We ran r2SCAN+U on monoclinic Na$_4$Ni$_5$(PO$_4$)$_2$(P$_2$O$_7$)$_2$ (P2$_1$/c) and found that its hull distance is 0.0 meV atom⁻¹ and its mass per unit volume is 3.62 g/cm³.
When the (10$\bar{1}$4) face of natrotantite (Na$_2$Ta$_4$O$_{11}$) (O-terminated, with Na beneath, from the bulk band edges) is calculated with r2SCAN, the surface electron affinity (EA) is 3.60 eV.
We ran r2SCANh on orthorhombic LiFePO$_4$ (Pnma) (on the r2SCAN+U structure) and found that its calculated bandgap is 3.02 eV.
We ran r2SCAN+U on monoclinic Sr$_7$Mn$_4$O$_{15}$ (P2$_1$/c) and found that its Sr RMS displacement per axis at 0 K is 0.040 Å, its Mn RMS displacement per axis at 0 K is 0.035 Å and its O RMS displacement per axis at 0 K is 0.058 Å.
We ran r2SCAN on La12Cu5Bi (Immm) and found that its Cu–Cu nearest-neighbor distance is 2.59 Å, its closest La–Cu contact distance is 2.95 Å and its closest La–Bi contact distance is 3.51 Å.
When beta-Ti$_6$Sn$_5$ is calculated with r2SCAN, the closest Ti–Sn contact distance is 2.82 Å and the Sn–Sn nearest-neighbor distance is 2.85 Å.
When monoclinic Ge$_3$SSe$_2$ (C2/m) is calculated with PET-OMat-S (machine-learned potential), the formation energy per atom is -0.20 eV/atom.
When the H interstitial in triclinic Lu$_2$Ge$_2$O$_7$ (P$\bar{1}$) is calculated with DD-RSH-CAM, the (1-/1+) charge transition level above the VBM is 5.10 eV and the (1-/1+) charge transition level below the CBM is 1.81 eV.
When Fm-3m LiCl(100) on Fm-3m Li2Te(110) is calculated with r2SCAN+rVV10, the interface separation energy is 0.216 J/m2, the smallest cross-interface atomic separation is 2.42 Å and the interface dipole potential is -0.304 eV.
When SrSiN2 (P21/c) is calculated with r2SCAN, the Sr RMS displacement per axis at 298 K is 0.090 Å, the Si RMS displacement per axis at 298 K is 0.070 Å and the N RMS displacement per axis at 298 K is 0.091 Å.
We ran PET-OMAD-S (machine-learned potential) on BaAgZnIn (R3m) and found that its K$_0$ is 39 GPa.
When tetragonal Nb$_2$AuAl$_3$ (P4/mmm) is calculated with r2SCAN, the mass per unit volume is 7.80 g/cm³, the formation energy with respect to competing phases is 194 meV atom⁻¹, the atomisation energy per atom is 4.84 eV/atom and the total density of states (TDOS) at E$_F$ is 0.34 per eV per atom.
We ran PBEsol+DMFT on orthorhombic NiMnSb$_2$O$_8$ (Cmmm) and found that its largest screened d-shell local moment in the paramagnetic phase is 2.980 μB and its maximum short-time (τ = 0) d-shell moment is 3.145 μB.
When n-type carriers in triclinic BaBiVO$_5$ (P$\bar{1}$) is calculated with HSE06 + spin-orbit coupling, the thermopower at 900 K for a doping level of 1e+18 cm⁻³ is -757 uV/K, the thermopower at 900 K for a doping level of 1e+19 cm⁻³ is -559 uV/K, the thermopower at 900 K for a doping level of 1e+20 cm⁻³ is -360 uV/K and the thermopower at 900 K for a doping level of 1e+21 cm⁻³ is -159 uV/K.
We ran r2SCAN on Sr2Pd4AuGa3 (P-4m2) and found that its V$_{zz}$ at the Sr nucleus is 1.21 ×10²¹ V/m², its η$_Q$(Sr) is 0.51, its magnitude of e²qQ/h at the Sr site is 8.89 MHz and its highest Sr NQR frequency is 1.45 MHz.
We ran HSE06 on a Co dopant on an Er site in rhombohedral KErO$_2$ (R$\bar{3}$m) (remark: 4f levels left out) and found that its (2-/1-) charge transition level above the VBM is 4.82 eV and its (2-/1-) charge transition level below the CBM is 0.82 eV.
When tetragonal Y$_2$CoZnC (P4/mmm) is calculated with r2SCAN, the 4d orbital population per Y atom (occupied states) is 2.3, the centroid of the occupied Y 4d PDOS (E$_F$ = 0) is -2.31 eV, the 3d orbital population per Co atom (occupied states) is 7.7, the centroid of the occupied Co 3d PDOS (E$_F$ = 0) is -2.54 eV, the 3d orbital population per Zn atom (occupied states) is 9.9 and the centroid of the occupied Zn 3d PDOS (E$_F$ = 0) is -7.40 eV.
When rhombohedral ZnSnO$_3$ (R3c) (on the lattice of CdSnO3) is calculated with HSE06, the calculated bandgap is 2.30 eV. When unstrained ZnSnO3 (R3c) is measured, the band gap is 3.4 eV.
When orthorhombic V$_4$Fe$_2$Si$_5$ (Ibam) (at 300 K) is calculated with r2SCAN (remark: metallic, and in good metals electrons carry most of the heat; the lattice part leaves out scattering by electrons, so may be too high), the a-axis lattice thermal conductivity is 8.0 W/mK, the lattice thermal conductivity κ$_l$ in the b direction is 8.7 W/mK and the lattice thermal conductivity along the c axis is 12 W/mK.
We ran r2SCAN+rVV10 on orthorhombic Ag$_3$PS$_4$ (010) on tetragonal CuGaS$_2$ (101) and found that its interface separation energy is 0.406 J/m2, its smallest cross-interface atomic separation is 2.20 Å and its interface dipole potential is 0.251 eV.
When Ti6RhPd5 (Immm) is calculated with r2SCAN, the 3d orbital population per Ti atom (occupied states) is 2.8, the centroid of the occupied Ti 3d PDOS (E$_F$ = 0) is -1.88 eV, the 4d orbital population per Rh atom (occupied states) is 8.3, the centroid of the occupied Rh 4d PDOS (E$_F$ = 0) is -3.07 eV, the 4d orbital population per Pd atom (occupied states) is 9.2 and the centroid of the occupied Pd 4d PDOS (E$_F$ = 0) is -3.89 eV.
We ran r2SCAN on a neutral F interstitial in RbAgSiF6 (P312) (27-atom cell, from the pure elements) and found that its defect formation energy is -1.49 eV.
We ran HSE06 on tetragonal HfScIr$_2$ (P4$_2$/mmc) (remark: doubtful: it includes the strain energy of another functional's geometry) and found that its formation energy per atom is -1.11 eV/atom.
We ran PBEsol on orthorhombic MgTiN$_2$ (Pnma) and found that its volume is 11.3 Å^3/atom.
We ran r2SCAN on inverse Heusler Fe$_2$CoGa and found that its volume is 11.7 Å^3/atom. Experimentally, Fe2CoGa (Fm-3m) has a volume of 11.99 Å³/atom (diffraction).
We ran HSE06 on trigonal SrNiSeO$_6$ (P312) and found that its formation energy per atom is -1.33 eV/atom.
When the (11$\bar{2}$0) trigonal Sc$_2$C surface (P$\bar{3}$m1) (8.2 Å film) is calculated with r2SCAN, the ⟨d$_{NN}$⟩ is 2.172 Å, the vertical distance between the film's topmost and bottommost nuclei is 6.488 Å and the min. internuclear distance is 2.121 Å.
When tetragonal InAl$_2$P$_3$ (I$\bar{4}$m2) is calculated with DD-PBE0, the calculated bandgap is 2.16 eV.
When orthorhombic Ti$_6$FeRu$_5$ (Immm) is calculated with r2SCAN, the ⟨V$_{Bader}$⟩(Ti) is 9.2 Å³, the ⟨V$_{Bader}$⟩(Fe) is 15.8 Å³ and the ⟨V$_{Bader}$⟩(Ru) is 19.8 Å³.
When defect stannite HgIn$_2$Te$_4$ is calculated with HSE06, the C$_{33}$ is 34.8 GPa, the C$_{44}$ is 17.4 GPa and the C$_{66}$ is 24.7 GPa. Experimentally, it has a C33 of 44.7 GPa (defect stannite, single crystal, 77 K, ultrasonic), a C44 of 21.4 GPa (defect stannite, single crystal, ultrasonic pulse superposition) and a C66 of 24.1 GPa (defect stannite, single crystal, ultrasonic pulse superposition).
When rhombohedral KMg$_2$Cd$_2$As$_3$ (R$\bar{3}$m) is calculated with r2SCAN+rVV10, the energy spacing of the two uppermost valence bands is 0.00 eV.
When rhombohedral Na$_2$BeSnCl$_6$ (R3) is calculated with HSE06, the calculated bandgap is 4.91 eV.